Computed values

1. intermetallic Ca6Pd5 [C2/m]: DFT (LDA) mean density of states in a window of roughly ±0.4 eV centred on EF 0.390 states/eV per atom
2. wulfenite (MoO4Pb): vdW-DF3-opt2 polycrystalline shear modulus G 26.8 GPa, E_iso 71.7 GPa, Poisson's ratio (polycrystalline average) 0.338, elastic modulus C11 112 GPa, elastic modulus C12 69.0 GPa, elastic modulus C13 53.2 GPa; vs measured: shear modulus = 24.45 GPa (298 K, Hill average from single-crystal elastic constants, ultrasonic pulse), Young's modulus = 66 GPa, Poisson's ratio = 0.35, C11 = 108 GPa (wulfenite, single crystal, 298 K), C12 = 63.2 GPa (experiment of Gabrielyan 1975), C13 = 53 GPa (ultrasound velocities)
3. CrTi6S12 [C2/m]: DFT (r2SCAN) (remark: metallic, and in good metals electrons carry most of the heat) B/G 1.27, longitudinal acoustic velocity 5.64 km/s, transverse sound velocity 3.50 km/s, average elastic wave velocity vm 3.86 km/s, Debye temp. 434 K, minimum lattice thermal conductivity κ_min 1.0 W/m·K
4. non-crystalline Si0.87K0.13O1.805: r2SCAN+rVV10 (remark: a learned potential made the glass; this method failed its lab check; its conductivities tend to be low) Allen–Feldman thermal conductivity κAF at T = 100 K 0.412 W/m·K, Allen–Feldman thermal conductivity κAF at T = 150 K 0.565 W/m·K, Allen–Feldman thermal conductivity κAF at T = 200 K 0.671 W/m·K, Allen–Feldman thermal conductivity κAF at T = 250 K 0.748 W/m·K, Allen–Feldman thermal conductivity κAF at T = 400 K 0.886 W/m·K, Allen–Feldman thermal conductivity κAF at T = 500 K 0.937 W/m·K
5. AsFeNi2O6 [R3], T = 600 K: r2SCAN+U intragrain lattice thermal conductivity along a for a grain size of 100 nm 4.9 W/m·K, lattice thermal conductivity along the b axis within a single 100 nm grain 4.9 W/m·K, lattice thermal conductivity along the c axis within a single 100 nm grain 4.5 W/m·K
6. Ag2B2MnO6 [R-3]: r2SCAN+U rms displacement of Ag along c at 298 K 0.102 Å, √⟨u_⊥c²⟩ of Ag at 298 K 0.108 Å, rms displacement of Mn along c at 298 K 0.075 Å, √⟨u_⊥c²⟩ of Mn at 298 K 0.059 Å, rms displacement of B along c at 298 K 0.086 Å, √⟨u_⊥c²⟩ of B at 298 K 0.069 Å
7. iridium germanide (IrGe2) [C2/m]: DFT (r2SCAN) (remark: metallic, and in good metals electrons carry most of the heat) B/G 2.09, longitudinal acoustic velocity 4.83 km/s, transverse sound velocity 2.61 km/s, average elastic wave velocity vm 2.92 km/s, Debye temp. 342 K, minimum lattice thermal conductivity κ_min 0.87 W/m·K
8. intermetallic HfPd4Au4 [I4/mmm]: DFT (r2SCAN) (remark: metallic, and in good metals electrons carry most of the heat) B/G 3.21, longitudinal acoustic velocity 3.92 km/s, transverse sound velocity 1.84 km/s, average elastic wave velocity vm 2.07 km/s, Debye temp. 242 K, minimum lattice thermal conductivity κ_min 0.65 W/m·K
9. copper chromium iridium oxide (CuCrIrO6) [Cc]: r2SCAN+U distance to the convex hull 131 meV per atom, density 7.10 g/cc, formation energy E_f calculated with spin–orbit coupling (SOC) -1.141 eV per atom
10. W [Pm-3n]: DFT (PBEsol) V/N 15.9 Å^3/atom; vs measured: volume = 16.42 Å³/atom (diffraction)
11. intermetallic VW7 [R-3m]: DFT (r2SCAN) perceptual lightness L* 79, a* (CIELAB colour) 2, CIELAB b* 3, C* (CIELAB color) 4
12. AlLiO8Se2 [C2]: DFT (r2SCAN) V/N 14.7 Å^3/atom
13. O7Sc2Te2 [C2/c]: hybrid DFT (HSE06) computed band-gap energy 4.91 eV
14. LiTlCl4 [C2/m]: r2SCAN+rVV10 magnetic moment 0.00 Bohr magnetons per atom
15. yttrium manganese copper carbide (Y2MnCuC) [P4/mmm]: DFT (r2SCAN) occupation n_4d per Y atom 2.1, normalized first moment of the occupied Y 4d projected density of states about EF -2.08 eV, occupation n_3d per Mn atom 5.5, normalized first moment of the occupied Mn 3d projected density of states about EF -2.81 eV, occupation n_3d per Cu atom 9.7, normalized first moment of the occupied Cu 3d projected density of states about EF -2.78 eV
16. non-crystalline Hf0.91Al0.09O1.955: r2SCAN+rVV10 (remark: a learned potential made the glass) density 8.884 g/cc, E-modulus 141.003 GPa, mean cationic coordination number ⟨CN⟩ 6.129, average bond length d_avg 2.079 Å, formation energy -3.675 eV per atom
17. SmRh4B4 [P42/nmc]: DFT (r2SCAN) highest phonon frequency ω_max 735 cm^-1, arithmetic mean of the phonon frequencies 286 cm^-1, Debye temperature from the mean phonon frequency 549 K, max. phononic bandgap width 151 cm^-1, zero-point energy 53.2 meV per atom, mass-specific isochoric heat capacity at 298 K 0.308 kJ/(kg K)
18. cubic CoCr2O4 (111) on rhombohedral RbErO2 (0001): r2SCAN+rVV10 work of separation W_sep 0.29 J/m^2, shortest nearest-neighbor distance across the interface 2.89 Å, interfacial dipole 3.06 eV
19. NiInTaSe3 [P21/m]: DFT (r2SCAN) EFG tensor eigenvalue Vzz for Ni 2.41 ×10²¹ V/m², η of the EFG at Ni 0.11, absolute value of the nuclear quadrupole coupling constant of nickel 9.46 MHz, position of the highest-frequency peak in the nickel NQR spectrum 4.74 MHz, EFG tensor eigenvalue Vzz for In -3.94 ×10²¹ V/m², η of the EFG at In 0.87
20. molybdenum manganese boride (Mo3Mn3B8) [Pmm2]: DFT (r2SCAN) C44 193 GPa, C55 206 GPa, C66 216 GPa
21. intermetallic Ba3Sr2Au2 [C2/m]: DFT (r2SCAN) magnetic moment 0.05 Bohr magnetons per atom
22. CdSnSbP [Cc], at 600 K: r2SCAN+rVV10 median phonon mean free path for heat conduction 97 nm, κ-weighted median phonon speed 2.0 km/s, median heat-carrier lifetime 47 ps
23. intermetallic FeCoNiZn [F-43m]: DFT (r2SCAN) Im ε_inter at ħω = 3 eV 11, Im ε_inter at ħω = 5 eV 5.7
24. C3H2Cl3N3 [P2_1/c]: r2SCAN+SOC SOC-induced valence-band spin splitting 0.00 meV, k-linear spin-splitting coefficient of the valence band 0.00 eV Å, SOC-induced conduction-band spin splitting 0.00 meV, spin-splitting coefficient αCB 0.00 eV Å
25. vanadium tantalum niobium carbide (VTa2NbC4) [Cmmm]: DFT (LDA) computed band-gap energy 0.00 eV
26. lead zirconium titanium oxide (Pb2ZrTiO6) [R3m], Co interstitial defect (Co_{i}): DD-RSH-CAM (remark: further charges may be stable) (4+/3+) level relative to the valence band maximum 0.17 eV, (4+/3+) level's depth below the conduction band minimum 4.20 eV, (3+/2+) level relative to the valence band maximum 1.68 eV, (3+/2+) level's depth below the conduction band minimum 2.69 eV, (2+/+) level relative to the valence band maximum 2.93 eV, (2+/+) level's depth below the conduction band minimum 1.43 eV
27. thallium protactinium uranium sulfide (Tl4PaU3S12) [Im-3m]: r2SCAN+rVV10 magnetic moment 0.00 Bohr magnetons per atom
28. wolframite-type O4ScTa, Ta interstitial (Ta_{i}), in the growth regime where the defect forms most readily: r2SCAN with HSE06 band edges defect formation energy at the valence band maximum (q = +5) -15.03 eV, defect formation energy at the valence band maximum (q = +4) -11.66 eV, defect formation energy at the valence band maximum (q = +3) -8.29 eV, defect formation energy at the valence band maximum (q = +2) -4.45 eV, defect formation energy at the valence band maximum (q = +1) -0.49 eV, defect formation energy at the valence band maximum (q = 0) 3.99 eV
29. calcium hafnium zirconium phosphide (Ca2HfZrP4) [P2/m]: DFT (r2SCAN) EFG tensor eigenvalue Vzz for Hf -4.26 ×10²¹ V/m², η of the EFG at Hf 0.06, absolute value of the nuclear quadrupole coupling constant of hafnium 347 MHz, position of the highest-frequency peak in the hafnium NQR spectrum 74.3 MHz, EFG tensor eigenvalue Vzz for Zr -1.82 ×10²¹ V/m², η of the EFG at Zr 0.02
30. AsBa2MgP [Cmc2_1]: r2SCAN+rVV10 G 24 GPa, E-modulus 59 GPa
31. indium gallium aluminum arsenide (InGa2AlAs4) [P-42m]: DFT (PBEsol) lowest zone-center optical phonon frequency (negative if imaginary) 57.74 cm^-1
32. Al2AsGa4Sb5 [P3m1], substitutional Te on the Sb site (Te_{Sb}) (site 3 of 5), substituted fraction x = 1/20: SCAN+rVV10 (remark: doubtful: it includes the strain energy of another functional's geometry) energy of substitution 0.19 eV